Simulation summary

VCaF5 (C2/c) / r²SCAN+U / S_vib at 50 K 14.0 J/(mol K) / S_vib at 100 K 47.6 J/(mol K) / S_vib at 200 K 116.2 J/(mol K) / S_vib at 298 K 170.1 J/(mol K) / S_vib at 600 K 280.0 J/(mol K) / S_vib at 1000 K 366.8 J/(mol K)
Hf3Rh2Pd (Cmmm) / DFT-r2SCAN / E_above_hull 76 meV per atom / cohesive energy 6.46 eV per atom / density of states at the Fermi level 0.86 per eV per atom / bare Sommerfeld coefficient 12.18 mJ/(mol K²) / density ρ 13.39 g/cc / energy of formation including the spin-orbit interaction -0.788 eV per atom
Ir2Ti2Lu (I4/mmm) / PBEsol+DMFT / γ 12.695 mJ/(mol K²)
WVTi2N2 (P4mm), in the Ti2TaWN2 lattice / PBEsol+DMFT / γ 17.052 mJ/(mol K²)
CrMnF5 (C2/c) / r²SCAN+U / S_vib at 50 K 13.3 J/(mol K) / S_vib at 100 K 47.6 J/(mol K) / S_vib at 200 K 116.2 J/(mol K) / S_vib at 298 K 169.4 J/(mol K) / S_vib at 600 K 280.0 J/(mol K) / S_vib at 1000 K 366.1 J/(mol K)
PtYb (Pnma) / DFT-r2SCAN / E_above_hull 7 meV per atom / cohesive energy 5.05 eV per atom / density of states at the Fermi level 2.19 per eV per atom / bare Sommerfeld coefficient 10.30 mJ/(mol K²) / density ρ 14.07 g/cc / energy of formation including the spin-orbit interaction -1.192 eV per atom
Co3La4C5 (C2/m) / DFT-r2SCAN / E_above_hull 45 meV per atom / cohesive energy 5.89 eV per atom / density of states at the Fermi level 0.49 per eV per atom / bare Sommerfeld coefficient 13.8 mJ/(mol K²) / density ρ 6.46 g/cc
Mn3Si (P63/mmc) / PBEsol+DMFT (remark: not the ground state) / γ 49.56 mJ/(mol K²) [measured: Mn3Si (Fm-3m): Sommerfeld coefficient = 68.8 mJ/(mol K²) (roughly, at low temperatures, from the heat capacity, on a polycrystal)]
Mg3BN3 (P4/mmm) / DFT-PBEsol / lowest zone-center optical phonon frequency (negative if imaginary) 144.8 cm^-1 / isotropically averaged linear thermal expansion coefficient (TEC) at 300 K 11.88 ppm/K / α⊥c(300 K) 14.27 ppm/K / c-axis coefficient of thermal expansion (CTE) at 300 K 7.083 ppm/K / average Grüneisen parameter at 300 K 1.534 / isobaric heat capacity Cp at T = 300 K 126.35 J/(mol K)
InPd5Y2 (I4mm) / DFT-r2SCAN / E_above_hull 95 meV per atom / cohesive energy 4.68 eV per atom / density of states at the Fermi level 0.38 per eV per atom / bare Sommerfeld coefficient 7.20 mJ/(mol K²) / density ρ 9.29 g/cc
Sr2Zr7O16 (R-3) / DFT-r2SCAN / CV,m at 50 K 55 J/(mol K) / CV,m at 100 K 188 J/(mol K) / CV,m at 200 K 382 J/(mol K) / CV,m at 298 K 482 J/(mol K) / CV,m at 600 K 580 J/(mol K) / CV,m at 1000 K 608 J/(mol K)
AlAgO2 (I-42d) / DFT-r2SCAN / lowest zone-center optical phonon frequency (negative if imaginary) 59.81 cm^-1 / isotropically averaged linear thermal expansion coefficient (TEC) at 300 K 6.768 ppm/K / average Grüneisen parameter at 300 K 1.055 / isobaric heat capacity Cp at T = 300 K 74.68 J/(mol K) / entropy at 298.15 K 94.52 J/(mol K)
Ca2RhCu (Amm2) / DFT-r2SCAN / E_above_hull 44 meV per atom / cohesive energy 3.64 eV per atom / density of states at the Fermi level 0.37 per eV per atom / bare Sommerfeld coefficient 3.44 mJ/(mol K²) / density ρ 4.49 g/cc
Ir2VTi5 (P-4m2) / DFT-r2SCAN / E_above_hull 38 meV per atom / cohesive energy 5.90 eV per atom / density of states at the Fermi level 0.81 per eV per atom / bare Sommerfeld coefficient 15.28 mJ/(mol K²) / density ρ 9.17 g/cc / energy of formation including the spin-orbit interaction -0.611 eV per atom
MnNiRh14 (P4/mmm) / DFT-r2SCAN / E_above_hull 27 meV per atom / cohesive energy 5.29 eV per atom / density of states at the Fermi level 1.21 per eV per atom / bare Sommerfeld coefficient 45.6 mJ/(mol K²) / density ρ 11.88 g/cc
Al2NiRu4W (R-3m), +2.4% (10-10) biaxial strain / PBEsol+DMFT / γ 17.200 mJ/(mol K²)
Al2TaHf (P4/mmm) / DFT-r2SCAN / E_above_hull 106 meV per atom / cohesive energy 5.70 eV per atom / density of states at the Fermi level 0.52 per eV per atom / bare Sommerfeld coefficient 4.92 mJ/(mol K²) / density ρ 9.81 g/cc / energy of formation including the spin-orbit interaction -0.319 eV per atom
Ti4Ca4O11 (P1) / r²SCAN+U / CV,m at 50 K 42 J/(mol K) / CV,m at 100 K 148 J/(mol K) / CV,m at 200 K 302 J/(mol K) / CV,m at 298 K 374 J/(mol K) / CV,m at 600 K 445 J/(mol K) / CV,m at 1000 K 464 J/(mol K)
MgAu2F8 (P21/c) / DFT-r2SCAN / S_vib at 50 K 37 J/(mol K) / S_vib at 100 K 97 J/(mol K) / S_vib at 200 K 205 J/(mol K) / S_vib at 298 K 287 J/(mol K) / S_vib at 600 K 459 J/(mol K) / S_vib at 1000 K 594 J/(mol K)
Au12Ba (I4/mmm) / DFT-r2SCAN / E_above_hull 15 meV per atom / cohesive energy 3.53 eV per atom / density of states at the Fermi level 0.22 per eV per atom / bare Sommerfeld coefficient 6.6 mJ/(mol K²) / density ρ 16.17 g/cc / energy of formation including the spin-orbit interaction -0.212 eV per atom
Ru2ZnBa3O9 (P-3m1) / DFT-r2SCAN / S_vib at 50 K 22 J/(mol K) / S_vib at 100 K 92 J/(mol K) / S_vib at 200 K 232 J/(mol K) / S_vib at 298 K 346 J/(mol K) / S_vib at 600 K 580 J/(mol K) / S_vib at 1000 K 765 J/(mol K)
a-GeSbSe (atomic ratio Ge:Sb:Se = 24:38:38) / r²SCAN+rVV10 (remark: a learned potential made the glass) / phonon contribution to the entropy at 300 K 5.17 k_B per atom / ZPVE 23.6 meV per atom
Sc5CoPd2 (Pbam) / DFT-r2SCAN / E_above_hull 51 meV per atom / cohesive energy 4.65 eV per atom / density of states at the Fermi level 0.58 per eV per atom / bare Sommerfeld coefficient 10.96 mJ/(mol K²) / density ρ 5.48 g/cc
Mg4Te3S (Pmm2) / r²SCAN+rVV10 / CV,m at 50 K 64.0 J/(mol K) / CV,m at 100 K 118.4 J/(mol K) / CV,m at 200 K 168.8 J/(mol K) / CV,m at 298 K 184.8 J/(mol K) / CV,m at 600 K 196.0 J/(mol K) / CV,m at 1000 K 198.4 J/(mol K)